| Compound | Symmetry | Case | Functional | Remark | Result | experiment |
|---|---|---|---|---|---|---|
| Cs6AgCl5 | C2/m | - | r2SCAN+rVV10 | - | energy separation between the two highest valence bands 2.51 eV | - |
| Be7MgO8 | P3m1, no. 156 | - | r2SCAN meta-GGA | - | mean atomic volume 7.4 Å³ per atom | - |
| chalcopyrite SnMgAs2 | I-42d, no. 122 | - | r2SCAN+rVV10 and r2SCAN | - | maximum e_33 over all directions 0.08 C/m2; maximum longitudinal piezoelectric coefficient d_33* 1.2 pC/N; maximum shear piezoelectric coefficient d 2.4 pC/N; hydrostatic charge coefficient d_h (absolute value) 0.0 pC/N; largest longitudinal open-circuit electric field per unit uniaxial stress 11.7 mV m/N; max. coupling kt² 0.1 % | - |
| orthorhombic Ca3AsN | - | V_Ca defect, 8d site (0.22, 0.02, 0.72) | HSE06 hybrid DFT | further charges may be stable | (−/2−) charge transition level above the VBM 0.12 eV; (−/2−) charge transition level below the CBM 1.58 eV | - |
| SnZnTi2 | I-4m2, no. 119 | - | PET-OMat-S (machine-learned potential) | without LO-TO splitting | highest Γ-point phonon frequency 263 1/cm | - |
| Bi2InS4 | Pbam | - | r2SCAN meta-GGA | - | optical reflectivity R at 450 nm 43 %; optical reflectivity R at 550 nm 36 %; optical reflectivity R at 633 nm 28 %; optical reflectivity R at 650 nm 27 % | - |
| W3Te2Se4 | P-6m2, no. 187 | N_Se defect, on the 2g position, fractional coordinates 0, 0, 0.41 | r2SCAN+rVV10 with HSE06 band edges | - | (0/−) charge transition level above the VBM 0.20 eV; (0/−) charge transition level below the CBM 0.89 eV | - |
| C11H12O5 | P-1, no. 2 | - | r2SCAN+rVV10 shifted to the HSE06 gap | - | long-wavelength refractive index 1.62; ε_inf 2.63; index of refraction n for 589 nm light 1.64; zero-frequency electronic birefringence Δn(0) 0.082; refractive-index anisotropy at 589 nm 0.086; Abbe coefficient 63 | - |
| LiSrCuF6 | P312 | +0.75% uniaxial strain along [1-100] | SevenNet-0 (machine-learned potential) | - | mean atomic volume 13.7 Å³ per atom | - |
| C3H3NOS2 | P21/c | - | r2SCAN+rVV10 | - | mean atomic volume 12.8 Å³ per atom | volume = 13.11 Å³/atom (173 K, diffraction) |
| KNaRb2H4 | Cmmm, no. 65 | - | PET-OMAD-S (machine-learned potential) | - | lowest zone-center optical phonon frequency (negative if imaginary) -72.17 1/cm | - |
| AlGa5Ta2 | P2_1, no. 4 | - | r2SCAN+rVV10 | - | bulk modulus B_0 149 GPa | - |